Compound	Symmetry	System	Method	Remark	Result	experiment
Zr2Pt2GePb	R3m	-	DFT-r2SCAN	-	hole mass (harmonic mean over directions) 0.370 m_e	-
MnAu₆	P4/mmm	-	DFT-r2SCAN	-	sizes of spin moments (with spin-orbit coupling, Mn) 4.31 μB	-
Ta₂O₅	P3̄c1	-	r²SCAN+rVV10	-	computed band gap 2.67 eV	Ta2O5 (phase not stated): band gap = 4.0 eV (approximate)
In₂Sc₃Ga₂N₇	I4mm	-	DFT-PBEsol	-	volume 11.2 Å³ per atom	-
TaSe2	R-3m	-	BEEF-vdW	-	energy of formation -0.74 eV per atom	-
Mg₂SiTe₄	I4̄2m	-	DFT-PBEsol	-	long-wavelength refractive index (mean over directions) 2.604	-
In₂S	Cmcm	-	DFT-PBEsol	-	lowest optical phonon at the zone centre (negative if imaginary) 25.82 cm⁻¹	-
3R-AgRhO₂	-	-	r²SCAN + spin-orbit coupling	The undoped crystal's own electrons and holes change the coefficient by 10 μV/K or more up to 10¹⁸ per cm³ at 600 K and up to 10¹⁹ at 900 K, and the second set's often at heavier doping and lower temperature too. Those values, of which some even have their sign reversed, hang on the gap, and on giving electrons and holes the same relaxation time. r2SCAN usually makes a gap too narrow. HSE06 gives these bands a gap of 2.12 eV	undoped Seebeck coefficient (600 K) -492 μV/K; undoped Seebeck coefficient (900 K) -354 μV/K	-
BaYAuTe3	P21/m	-	r²SCAN+rVV10	-	bulk modulus 38 GPa	-
Ba3Hf2S7	I4/mmm	(001) surface, ending in S over Ba	r²SCAN+rVV10	-	empty surface states below conduction bottom 0.16 eV; tensile surface stress averaged over directions 0.5 N/m	-
luzonite-type InGa₃P₄	-	-	GFN1-xTB (tight binding)	-	lowest optical phonon at the zone centre (negative if imaginary) 75.66 cm⁻¹	-
BaTiF₆(112̄0) [R3̄m] covered by TaSe₃(101̄) [P2₁/m]	-	-	r²SCAN+rVV10	this method failed a lab check: work of separation	work of separation 0.18 J/m²	-
(012) SbAsSe₃ surface	P2₁/m	top layer half a layer of Se, then As, from the bulk band edges	DFT-HSE06	-	surface electron affinity 5.08 eV	-
OsP₄	C222₁	with the lattice vectors of FeP₄	SevenNet-0 (machine-learned potential)	-	lowest optical phonon at the zone centre (negative if imaginary) 28.78 cm⁻¹	-
TaPd2	Immm	-2.25% biaxial strain in the (100) plane	DFT-r2SCAN	without LO-TO splitting	top optical phonon 223 cm⁻¹	-
Ni₂ZnAs	P2₁/c	-	DFT-r2SCAN	-	states at the Fermi level per eV per atom of its element (Ni 3d) 0.45; states at the Fermi level per eV per atom of its element (Zn 3d) 0.009; states at the Fermi level per eV per atom of its element (As 4s) 0.040; states at the Fermi level per eV per atom of its element (As 4p) 0.33	-
TmMg(110) [Pm3̄m] contact to Nb₂O₅(100) [C2/c]	-	-	r²SCAN+rVV10 with HSE06 band edges	this method failed a lab check: a barrier's change between two metals on one substrate; 4f levels left out	electron barrier 0.465 eV; hole barrier 3.64 eV	-
Sc₅Zn₂Bi	I4/mcm	-	DFT-r2SCAN	-	unscreened plasma energy of free electrons 1.78 eV; least unscreened plasma energy over polarisations 1.61 eV; lowest plasmon 14.00 eV; plasmonic quality −ε1/ε2 at 633 nm 0.21; sunlight absorbed by an opaque piece 47 %; daylight through a 10 nm film 40 %	-
Cd₂ZnO₃	Imm2	T = 300 K	DFT-r2SCAN	-	frequency below which heat is carried (50%) 54 cm-1; frequency below which heat is carried (90%) 128 cm-1	-
La₂Bi₂Ti₃O₁₂	Fmm2	-	r²SCAN shifted to the HSE06 gap	-	refractive index at long wavelengths 2.28; electronic permittivity 5.21; refractive index at 589 nm 2.36; birefringence at long wavelengths 0.013; birefringence at 589 nm 0.018; Abbe number 25	-
Hg2TeO4	C2/c	-	r²SCAN+rVV10	-	hole density of states mass 2.4 m_e; effective density of valence states at 300 K 9e+19 per cm³; distance to the next valence band 0.89 eV	-
Zr₃WN₆	Cmc2₁	-	DFT-r2SCAN	-	nearest neighbours (W–N) 1.83 Å; nearest neighbours (Zr–N) 2.09 Å	-
(101̄4) SrGa₂Sb₂O₇ surface	R32	top layer O, then Ga, O and SbO, from the bulk band edges	DFT-HSE06	-	surface ionization energy 6.64 eV	-
In₃Al₂Sb₅	Cm	neutral Sb vacancy (VSb) (site 2 of 5), relative to the pure elements, supercell of 30 atoms	DFT (LDA)	doubtful: it includes the strain energy of another functional's geometry	defect formation energy 2.65 eV	-
Ca₅Al₂Si₂N₈	Pbcn	-	DFT-r2SCAN	-	strongest Raman line 280 cm-1; strongest Raman line percent of area 9; strongest Raman line efficiency 27 ×10⁻⁹ per cm per sr; total Raman efficiency 290 ×10⁻⁹ per cm per sr; mean electronic permittivity 4.77	-
Zn₇Ga	Fm3̄m	-	DFT-r2SCAN	-	plasma frequency 11.24 eV; rms Fermi velocity 15.9 ×10⁵ m/s; resistivity times mean free path 6.27 ×10⁻¹⁶ Ω m²	-
tiemannite (HgSe)	-	+2% equibiaxial strain in (110), other strain components zero	PET-OMat-S (machine-learned potential)	without LO-TO splitting	top optical phonon 104 cm⁻¹	unstrained HgSe (F-43m): highest zone-centre phonon = 133 cm⁻¹ (90 K, Raman scattering)
LaAl2Ge2	I4/mmm	-	DFT-r2SCAN	-	electrons per atom (filled shells, Ge 4s) 1.3; band centre from the Fermi level (filled shells, Ge 4s) -8.95 eV; electrons per atom (filled shells, Ge 4p) 2.9; band centre from the Fermi level (filled shells, Ge 4p) -3.77 eV	-
Sb on ZnTe(001)	-	-	r²SCAN with HSE06 band edges	this method failed a lab check: a barrier's change between two contacts on one III–V crystal; this method failed a lab check: a barrier's change between two nitrides or other such compounds on Si or Ge	electron barrier 1.56 eV; hole barrier 0.40 eV	-
MnTi₂S₆	C2/m	-	r²SCAN+rVV10	-	elastic constant (C46) 20.5 GPa	-
HfSe₃	P2₁/m	conduction electrons	HSE06 + spin-orbit coupling	-	highest power factor over relaxation time (300 K) 25 ×10¹⁰ W/(m K² s); highest power factor over relaxation time (600 K) 62 ×10¹⁰ W/(m K² s); highest power factor over relaxation time (900 K) 120 ×10¹⁰ W/(m K² s)	-
K2B12H12	Fm-3	-	r²SCAN + spin-orbit coupling	-	valence spin splitting 0.00 meV; valence spin splitting coefficient α 0.00 eV Å; conduction spin splitting 0.00 meV; conduction spin splitting coefficient α 0.00 eV Å	-